Simulation summary

C8H6N2O (P21/c)
functional: r2SCAN with spin–orbit coupling
r2SCAN band gap with spin-orbit coupling: 3.22 eV

elemental silver (C2/m), spin polarization neglected
functional: r2SCAN+rVV10
formation energy per atom: 0.08 eV/atom

CaEuFeO6Sb (Pm)
functional: r2SCAN+U
formation energy relative to the convex hull: 29 meV atom⁻¹
ρ: 6.33 g/cm3
formation energy per atom including spin-orbit coupling: -2.471 eV/atom

MgRuGe (I4mm)
functional: r2SCAN
Drude plasma frequency: 1.53 eV
square root of the mean-square Fermi velocity: 3.53 ×10⁵ m/s
product of electrical resistivity ρ and carrier mean free path λ: 91.0 ×10⁻¹⁶ Ω m²
minimum plasma frequency: 1.39 eV
largest intraband plasma frequency: 1.77 eV
product of bulk resistivity and mean free path (ρ0λ) along the optimal axis: 77.6 ×10⁻¹⁶ Ω m²

As4Hf3Sc (I4/mmm)
functional: r2SCAN
Sc-3d N(EF) per eV per Sc atom: 0.48
Hf-5d N(EF) per eV per Hf atom: 0.62
As-4s N(EF) per eV per As atom: 0.007
As-4p N(EF) per eV per As atom: 0.093

Bi3La8Sn3 (C2)
functional: r2SCAN+rVV10
remark: metallic, and in good metals electrons carry most of the heat
Pugh's ratio B/G: 1.96
longitudinal sound velocity: 3.46 km s⁻¹
shear wave velocity: 1.91 km s⁻¹
Debye-averaged speed of sound: 2.12 km s⁻¹
Debye temperature θD: 196 K
amorphous limit of the lattice thermal conductivity: 0.39 W/mK

HfZr7 (Immm)
functional: r2SCAN with the coupling to phonons
electronic specific heat coefficient γ calculated with r2SCAN: 40.16 mJ/(mol K²)

magnesium metagermanate (P2_1/m), hole transport
functional: r2SCAN with spin–orbit coupling
(PF/τ)_max (300 K): 23 ×10¹⁰ W/(m K² s)
(PF/τ)_max (600 K): 32 ×10¹⁰ W/(m K² s)
(PF/τ)_max (900 K): 33 ×10¹⁰ W/(m K² s)

B10CaEu2O19 (C2)
functional: r2SCAN
saturation magnetic polarisation Js: 0.44 T

P4Ru6Ti (P-6m2)
functional: AM05
volume: 13.2 Å^3/atom

AgCu2Se4Ta (P-42m), Se vacancy
functional: r2SCAN+rVV10 with HSE06 band edges
E_ZPL (hole capture, initial charge -1): 1.88 eV
structural relaxation energy after a defect of charge -1 captures a hole: 0.30 eV
average phonon energy ⟨ħω⟩ for hole trapping at a defect of charge -1: 15 meV
classical energy barrier for hole capture by multiphonon emission at charge -1: 2.08 eV
emission peak energy for radiative hole capture in charge state -1: 1.58 eV
emission FWHM at 300 K for hole capture in charge state -1: 0.30 eV

Br6FeIr (P-31c)
functional: HSE06
largest sphere-integrated Fe moment magnitude: 4.05 μB

Bi2NbTi5 (I4/mmm)
functional: r2SCAN
Bi 6p orbital occupancy per atom: 3.7
barycentre of the filled part of the Bi 6p band referenced to the Fermi energy: -3.73 eV

Sc4SnC2Bi (P-6m2)
functional: r2SCAN
principal component of the electric field gradient at the tin site: -40.0 ×10²¹ V/m²
asymmetry parameter η of the Sn EFG tensor: 0.00
principal component of the electric field gradient at the carbon site: 0.53 ×10²¹ V/m²
asymmetry parameter η of the C EFG tensor: 0.00
principal component of the electric field gradient at the bismuth site: -80.1 ×10²¹ V/m²
asymmetry parameter η of the Bi EFG tensor: 0.00

Ba3I2Si (Fddd), (001) surface plane, top layer a half layer of Ba, then I, from the bulk band edges
functional: r2SCAN+rVV10
surface EA: 1.98 eV

wolframite-type magnesium tungsten oxide, ε_biax = +1.6% in the (001) plane, all other strains zero
functional: r2SCAN
remark: without LO-TO splitting
top zone-centre optical mode: 902 cm^-1
expt.: unstrained MgWO4 (P2/c): highest zone-centre phonon = 917 cm⁻¹ (Raman spectroscopy)

non-crystalline Al0.6Sc0.21Si0.14Hf0.05O0.953N0.428
functional: r2SCAN+rVV10
remark: a learned potential made the glass
mass density: 3.673 g/cm3
Young modulus: 161.820 GPa
average cation coordination: 4.710
mean bond length: 1.916 Å
energy of formation from the elements: -2.691 eV/atom

C11H18N4O5SZn (P-1)
functional: r2SCAN
bandgap (r2SCAN, SOC not included): 4.55 eV

AlB2P3 (P3m1), at a pressure of 12 GPa
functional: PET-OMAD-S (machine-learned potential)
lowest Γ-point phonon frequency excluding acoustic modes (imaginary reported as negative): 101.8 cm^-1

InO6Y3 (Cmc2_1)
functional: r2SCAN
average Bader volume per Y atom: 12.4 Å^3
average Bader volume per In atom: 14.5 Å^3
average Bader volume per O atom: 14.3 Å^3

Bi3CuO6 (Cmc2_1)
functional: HSE06
theoretical electronic band gap: 0.00 eV

Ca3F8Hg (Pm-3m)
functional: HSE06
theoretical electronic band gap: 5.34 eV

N4SiZr2 (I4_1/amd)
functional: r2SCAN
ρ: 5.34 g/cm3
decomposition energy (negative if stable): 149 meV atom⁻¹
cohesive energy: 6.51 eV/atom

SeO2 (P212121)
functional: HSE06
theoretical minimum direct band gap: 4.82 eV
theoretical band gap including spin-orbit coupling: 4.74 eV

Cu3Mg2Pd4 (C2/m)
functional: r2SCAN
stiffness matrix element C44: 67.2 GPa
stiffness matrix element C55: 38.6 GPa
stiffness matrix element C66: 65.2 GPa
stiffness matrix element C15: 33.1 GPa
stiffness matrix element C25: -3.8 GPa
stiffness matrix element C35: -19.9 GPa

B6Nb3Ni20 (Fm-3m)
functional: r2SCAN
formation energy per atom: -0.36 eV/atom

B2S4Sr (P2_1/c)
functional: r2SCAN
net spin moment: 0.00 Bohr magnetons per atom

SrPdGa2 (Cmcm), (041) surface
functional: r2SCAN
electron work function: 3.35 eV

Ag2GeS3 (Cc), -0.5% (010) biaxial strain
functional: HSE06
theoretical direct gap Eg,dir: 1.603 eV
strain energy per atom: 0.292 meV atom⁻¹
average of the two in-plane principal stresses (tension taken as positive): -0.405 GPa
expt.: unstrained Ag2GeS3 (Cmc21): smallest direct gap = 2.13 eV (powder, UV-vis diffuse reflectance)

B19 NbPt, [010]–[001] shear strain: +3.6%
functional: r2SCAN
lowest Γ-point phonon frequency excluding acoustic modes (imaginary reported as negative): 82.56 cm^-1

AgAuPdSn2 (P4/nmm)
functional: r2SCAN
Pd-4d N(EF) per eV per Pd atom: 0.20
Ag-4d N(EF) per eV per Ag atom: 0.039
Au-5d N(EF) per eV per Au atom: 0.092
Sn-5s N(EF) per eV per Sn atom: 0.098
Sn-5p N(EF) per eV per Sn atom: 0.42

Co3In2S2 (R-3m), (0001) surface plane, top layer In, then S
functional: r2SCAN
electron work function: 4.75 eV